Calculated properties

Task: estimate the r2SCAN meta-GGA result for Th2Zn17 intermetallic [R-3m, no. 166].
Answer: mean atomic volume 15.9 Å^3/atom
Experimentally, Th2Zn17 (R-3m) has a volume of 16.35 Å³/atom (diffraction).

Task: estimate the DFT (PBEsol) result for vanadium tungsten nitride (VWN2) [Imm2, no. 44].
Answer: mean atomic volume 9.2 Å^3/atom